[measured] Al2Zr3 (P42/mnm, tetragonal Al2Zr3 type (tP20), 298 K): formation enthalpy = -245 kJ/mol
[measured] LiGa (Fd-3m, by direct reaction calorimetry): formation enthalpy = -69 kJ/mol
[measured] LiMnO2 (I41/amd): formation enthalpy = -836.3 kJ/mol
[measured] NaUO3 (Pnma, at 298 K, by solution calorimetry): formation enthalpy = -1495 kJ/mol